First-principles data

Compound & Symmetry & lab value & Functional & Vertex-corrected QSGW band gap [eV] & Eg^dir (QSGW + vertex) [eV] \\
\hline
BiNa3Sb2Se6 & P-1, No. 2 & - & QSGW with the vertex & 1.84 & 1.94 \\
wurtzite GaP & P63mc, No. 186 & GaP (P63mc): band gap = 2.19 eV (nanostructure, film, 10 K, photoluminescence excitation) & QSGW with the vertex & 2.37 & 2.37 \\